Computed values

According to AM05, Pb4CGe3 (space group P-4m2) has a density of states within about 0.2 eV of the Fermi level of 0.255 states/eV per atom.
At the OFR2 level, a sheet of Hf₂PSe₂ (space group R3̄m, no. 166) (1 layer) (remark: doubtful: it includes the strain energy of another functional's geometry) shows a formation energy of -1.39 eV per atom.
According to r²SCAN, V₅Ga₂C₃ (space group R3̄m, no. 166) (remark: metallic, and in good metals electrons carry most of the heat) has a bulk over shear modulus of 1.43, a longitudinal sound speed of 7.87 km/s, a transverse sound speed of 4.73 km/s, a mean sound speed of 5.24 km/s, a Debye temperature of 697 K and a minimum lattice thermal conductivity of 1.9 W/(m K).
At the HSE level, SrLaKSSe₂ (space group Cmcm, no. 63) shows a lowest optical phonon at the zone centre (negative if imaginary) of 36.02 cm⁻¹.
At the r²SCAN level, Cs₂PuB₂O₇ (space group C2/c, no. 15) shows a site moments (Pu) of 1.72 μB.
At the r2SCAN+U level, MnFeF₆ (space group P2₁/c, no. 14) shows a volume of 12.7 Å³ per atom.
According to r2SCAN+rVV10, the (100) pyrite-type rhodium ditelluride surface has a surface energy of 0.67 J/m².
At the r2SCAN+U+rVV10 shifted to the HSE06 gap level, Ni(H₂PO₄)₂·2H₂O (space group P2₁/c, no. 14) shows a refractive index at 589 nm (perpendicular to the bc plane) of 1.57, a refractive index at 589 nm (along b) of 1.60 and a refractive index at 589 nm (along c) of 1.61.
At the r²SCAN level, Sc₆N₂S (space group C2/m, no. 12) shows a nearest neighbours (Sc–N) of 2.22 Å and a nearest neighbours (Sc–S) of 2.48 Å.
At the r²SCAN level, Sc₃PtCu₂Al₃ (space group P6̄2m, no. 189) shows a density of states within about 0.2 eV of the Fermi level of 0.506 states/eV per atom.
According to r²SCAN, KTlCr₂O₈ (space group P3̄, no. 147) has an electron mass (in the ab plane) of 1.9 m_e and an electron mass (along c) of 5.3 m_e.
At the r2SCAN+SOC level, electrons in WMo2Se4S2 (space group P3m1) (remark: The undoped crystal's own electrons and holes change the coefficient by 10 μV/K or more up to 10¹⁸ per cm³ at 900 K, and the second set's often at heavier doping and lower temperature too. Those values hang on the gap, and on giving electrons and holes the same relaxation time. r2SCAN usually makes a gap too narrow. HSE06 gives these bands a gap of 1.13 eV) shows a Seebeck coefficient at 600 K (doping 1e+18 per cm³) of -529 μV/K, a Seebeck coefficient at 600 K (doping 1e+19 per cm³) of -332 μV/K, a Seebeck coefficient at 600 K (doping 1e+20 per cm³) of -141 μV/K and a Seebeck coefficient at 600 K (doping 1e+21 per cm³) of -74 μV/K.
According to r2SCAN+U, Li₁₅CuNi₄(PO₄)₈ (space group P1, no. 1) has a shear modulus of 32 GPa and a Young's modulus of 81 GPa.
At the r2SCAN+rVV10 level, Na(110) on Sr-ended SrSnO3(010) (orthorhombic perovskite structure) (remark: this method failed its lab check) shows a work of separation of 0.61 J/m², a work of adhesion (at most twice the metal's surface energy) of 0.53 J/m² and a contact angle of 0 degrees.
At the r²SCAN level, SrRh₂Ga₃ (space group Cmcm, no. 63) shows a magnetic moment of 0.00 μB per atom.
At the r2SCAN+SOC level, SnSiP₃ (space group Pnma, no. 62) (remark: The undoped crystal's own electrons and holes change the coefficient by 10 μV/K or more up to 10²¹ per cm³ at 300 K, up to 10²¹ at 600 K and up to 10²¹ at 900 K, and the second set's often at heavier doping and lower temperature too. Those values, of which some even have their sign reversed, hang on the overlap, and on giving electrons and holes the same relaxation time. r2SCAN can close a real gap. HSE06 gives these bands no gap) shows a undoped Seebeck coefficient (300 K) of -1 μV/K, a undoped Seebeck coefficient (600 K) of -2 μV/K and a undoped Seebeck coefficient (900 K) of -4 μV/K.
According to r2SCAN+SOC, holes in Sb₂Te₂Se (space group R3m, no. 160) (remark: The undoped crystal's own electrons and holes change the coefficient by 10 μV/K or more up to 10¹⁸ per cm³ at 300 K, up to 10¹⁹ at 600 K and up to 10²⁰ at 900 K, and the second set's often at heavier doping and lower temperature too. Those values hang on the gap, and on giving electrons and holes the same relaxation time. r2SCAN usually makes a gap too narrow. HSE06 gives these bands a gap of 0.28 eV) has a Seebeck coefficient at 600 K (doping 1e+18 per cm³) of 72 μV/K, a Seebeck coefficient at 600 K (doping 1e+19 per cm³) of 286 μV/K, a Seebeck coefficient at 600 K (doping 1e+20 per cm³) of 206 μV/K and a Seebeck coefficient at 600 K (doping 1e+21 per cm³) of 71 μV/K.
At the r2SCAN+U level, Cs₂KNpCl₆ (space group R3̄m, no. 166) shows a mean Bader basin volume (Cs) of 44.7 Å³, a mean Bader basin volume (K) of 19.6 Å³, a mean Bader basin volume (Np) of 20.6 Å³ and a mean Bader basin volume (Cl) of 38.8 Å³.
At the r²SCAN level, Na₅Tm₄Si₄O₁₆F (space group I4̄, no. 82) (at 300 K) shows a median free path (heat carriers) of 21 nm, a median speed (heat carriers) of 2.9 km/s and a median lifetime (heat carriers) of 5.4 ps.
At the r²SCAN level, BaAu6Si (space group R-3m) (remark: metallic, and in good metals electrons carry most of the heat) shows a bulk over shear modulus of 5.26, a longitudinal sound speed of 3.02 km/s, a transverse sound speed of 1.18 km/s, a mean sound speed of 1.33 km/s, a Debye temperature of 141 K and a minimum lattice thermal conductivity of 0.38 W/(m K).
According to r2SCAN+rVV10, CsLi₂Br₃ (space group Pbcn, no. 60) has a formation energy of -1.84 eV per atom.
At the r²SCAN level, ScNbGa (space group P4/nmm) shows a resistivity times mean free path along worst axis of 138 ×10⁻¹⁶ Ω m².
At the r2SCAN+rVV10 level, LiBiO₂ (space group Ibam, no. 72) shows a hole density of states mass of 3.4 m_e, an effective density of valence states at 300 K of 1.5e+20 per cm³ and a distance to the next valence band of 0.20 eV.
Measurements on TiC (Fm-3m) find a volume of 10.13 Å³/atom (diffraction). According to HSE, TiC (titanium carbide) (space group Cmmm, no. 65) has a volume of 10.5 Å³ per atom.